First-principles data

At the HSE06 level, a random alloy of AgInTe1.5S0.5 (I-42d) shows a bandgap calculated with spin–orbit coupling (SOC) of 0.84 eV, a calculated band gap bowing parameter of 0.73 eV and a bowing parameter b (with SOC) of 0.67 eV.

At the r2SCAN level, CaScPt2 (P4/mmm) shows a bandgap calculated with spin–orbit coupling (SOC) of 0.00 eV.

According to r2SCAN, La2RhPtSi4 (Amm2) has a bandgap calculated with spin–orbit coupling (SOC) of 0.00 eV.

At the r2SCAN level, CePtSn (Pnma) shows a bandgap calculated with spin–orbit coupling (SOC) of 0.00 eV.

Measurements on MoTe2 (P21/m) find a band gap of 0.01 eV (film, 1 layer, Arrhenius fit of resistance near charge neutrality). At the HSE06 level, 1T'-molybdenum ditelluride shows a bandgap calculated with spin–orbit coupling (SOC) of 0.00 eV.

At the r2SCAN level, Sr3Ca2Al5Sn (P-6m2) shows a bandgap calculated with spin–orbit coupling (SOC) of 0.00 eV.

At the r2SCAN level, Ba2HfIrO6 (Fm-3m) shows a bandgap calculated with spin–orbit coupling (SOC) of 0.00 eV.

At the r2SCAN level, Ac3InGa5O14 (P321) shows a bandgap calculated with spin–orbit coupling (SOC) of 0.00 eV.

At the r2SCAN level, SmPu2O6 (P-3m1) (remark: 4f levels left out) shows a bandgap calculated with spin–orbit coupling (SOC) of 0.00 eV.

Experiment gives CdSnP2 (I-42d) a band gap of 1.17 eV. At the dielectric-dependent hybrid r2SCAN level, cadmium tin phosphide (I-42d) shows a calculated band gap E_g with spin–orbit coupling (SOC) of 1.32 eV.

According to HSE06, Ag3SiTe4 (Pmn2_1) has a bandgap calculated with spin–orbit coupling (SOC) of 0.00 eV.

At the r2SCAN level, Hf2Ni9Sn (P4/mmm) shows a bandgap calculated with spin–orbit coupling (SOC) of 0.00 eV.

At the r2SCAN level, Pt2Cu5Au (I4/mmm) shows a bandgap calculated with spin–orbit coupling (SOC) of 0.00 eV.

According to HSEsol, Cd31SnSe24S8 (Cm) has a bandgap calculated with spin–orbit coupling (SOC) of 0.95 eV.

At the r2SCAN level, titanium monotelluride (P-6m2) shows a bandgap calculated with spin–orbit coupling (SOC) of 0.00 eV.

According to HSE06, Pd4InBi (C2/m) has a bandgap calculated with spin–orbit coupling (SOC) of 0.00 eV.

According to r2SCAN, MnPtAu6 (C2/m) has a bandgap calculated with spin–orbit coupling (SOC) of 0.00 eV.

At the HSE06 level, BaZnInBi2 (C2/m) shows a bandgap calculated with spin–orbit coupling (SOC) of 0.00 eV.

At the r2SCAN level, ScHfSn4 (Amm2) shows a bandgap calculated with spin–orbit coupling (SOC) of 0.00 eV.

According to HSE06, Ba2Pd4Bi3Sb (P-4m2) has a bandgap calculated with spin–orbit coupling (SOC) of 0.00 eV.

According to r2SCAN, HfZrB3 (Cmcm) has a bandgap calculated with spin–orbit coupling (SOC) of 0.00 eV.

According to r2SCAN, ScAu2Zn (Fm-3m) has a bandgap calculated with spin–orbit coupling (SOC) of 0.00 eV.

At the r2SCAN level, NiCu2Au2 (C2/m) shows a bandgap calculated with spin–orbit coupling (SOC) of 0.00 eV.

At the HSE06 level, Mg5Al2Sb6 (Pbam) shows a bandgap calculated with spin–orbit coupling (SOC) of 0.00 eV.